rev-vdW-DF2 run on SnGeSeTe (P21/m) finished: calculated direct band gap = 0.406 eV
HSE06 run on discandium trisulfide (R-3c, No. 167) finished: calculated direct band gap = 2.818 eV [experimental value: Sc2S3 (Fddd): band gap 2.8 eV]
OFR2 run on Sc2InGaN4 (Ima2), at 7.5 GPa finished: calculated direct band gap = 2.218 eV
QSGW run on Rb2Li4PSb (Pmm2, No. 25) finished: calculated direct band gap = 1.987 eV
PBEsol run on Tl6WO12 (R-3, No. 148), fixed La6WO12 cell (remark: doubtful: the gap is so narrow that the bands may be crossed or inverted) finished: calculated direct band gap = 0.076 eV
HSE06+D3 run on Mg2Al2Te4Se (P-3m1, No. 164) finished: calculated direct band gap = 1.746 eV
r²SCAN run on Mg6SSeTe4 (P3m1), +1.12% shear strain between [0001] and [11-20] finished: calculated direct band gap = 2.406 eV
r²SCAN run on KInS2 (Pna21, No. 33), (100) in-plane biaxial strain of +1% finished: calculated direct band gap = 2.517 eV
M05 run on zinc-blende gallium(III) antimonide (F-43m, No. 216) finished: calculated direct band gap = 1.480 eV [experimental value: band gap 0.67 eV (298 K)]
HISS run on AlAsSSe3 (P1), +0.8% uniaxial strain along [010] finished: calculated direct band gap = 2.636 eV, elastic strain energy = 0.111 meV/atom, uniaxial stress (tension positive) = 0.170 GPa
HSE06 run on CaRhO6Br (P312, No. 149), (0001) in-plane biaxial strain of -1.2% finished: calculated direct band gap = 2.922 eV, elastic strain energy = 4.471 meV/atom, half-trace of the in-plane stress tensor (compression negative) = -4.592 GPa
HISS run on CdHgSTe (R3m), -2.4% biaxial strain in the (10-10) plane finished: calculated direct band gap = 0.195 eV, elastic strain energy = 8.922 meV/atom, half-trace of the in-plane stress tensor (compression negative) = -1.964 GPa
PBE0 run on plumbous oxide (Fm-3m, No. 225), fixed BaO cell finished: calculated direct band gap = 1.221 eV [experimental value: unstrained PbO (P4/nmm): smallest direct gap 2.84 eV (300 K, optical absorption)]
r2SCANh run on K2LiRhF6 (Fm-3m, No. 225) finished: calculated direct band gap = 3.802 eV, median energy of optical excitations = 14.33 eV
HSE06 run on CdC2N2Se2 (C2/c) finished: calculated direct band gap = 3.457 eV
HSE06 run on GaPO4 (I41/a), at 6 GPa finished: calculated direct band gap = 6.443 eV [experimental value: GaPO4 (P3121) at ambient pressure: band gap 7.1 eV]
HSE06 run on BaCu2GeS3Se (P1, No. 1), (100) in-plane biaxial strain of +2% finished: calculated direct band gap = 2.038 eV
PBEsol run on SiGe (P21, No. 4) finished: calculated direct band gap = 0.811 eV
B3LYP run on zinc metavanadate (C2, No. 5), (100) in-plane biaxial strain of -1.5% finished: calculated direct band gap = 4.348 eV [experimental value: unstrained ZnV2O6 (C2/m): smallest direct gap 2.6 eV (powder, diffuse reflectance)]
HSEsol run on Mg3CdO4 (P3m1, No. 156), fixed Mg3ZnO4 cell finished: calculated direct band gap = 2.635 eV
HSE06 run on InAl4Sb3As2 (R3m) finished: calculated direct band gap = 1.096 eV, direction-averaged hole mass m_h (harmonic mean) = 0.210 m_0
HSE12s run on Sn2GeSeTe2 (P3m1, No. 156) finished: calculated direct band gap = 0.589 eV
HSE06 run on SrMgGe (001) (Pnma, No. 62), slab thickness = 4.2 Å finished: calculated direct band gap = 0.666 eV
HSE06 run on SrCaSc4O8 (F-43m, No. 216), (110) in-plane biaxial strain of +2.25% finished: calculated direct band gap = 5.617 eV, elastic strain energy = 10.22 meV/atom, half-trace of the in-plane stress tensor (compression negative) = 5.305 GPa
LDA run on C52H32N6 (P-1), at 1 GPa finished: calculated direct band gap = 1.373 eV
r²SCAN run on Ca2TeF2 (I4/mmm, No. 139) finished: calculated direct band gap = 2.891 eV
vdW-DF3-opt2 run on C12H10Cl2CdN2O4 (P-1) finished: calculated direct band gap = 2.372 eV
MVS run on MgSnO3 (P21/m) finished: calculated direct band gap = 2.691 eV
HISS+SOC run on Cs2CaSe2 (Ibam, No. 72) finished: calculated direct band gap = 3.717 eV, direction-averaged hole mass m_h (harmonic mean) = 1.176 m_0
HSE06+D3 run on monoclinic benzene (C6H6) (P21/c, No. 14), under 0.5 GPa finished: calculated direct band gap = 5.399 eV
HSE06 run on La3Au3SbAs2H3 (R3, No. 146) finished: calculated direct band gap = 0.882 eV
HSE06 run on B3N2P (I-4m2, No. 119), (110) plane strained biaxially by +1.5%, remaining dimensions unchanged finished: calculated direct band gap = 2.699 eV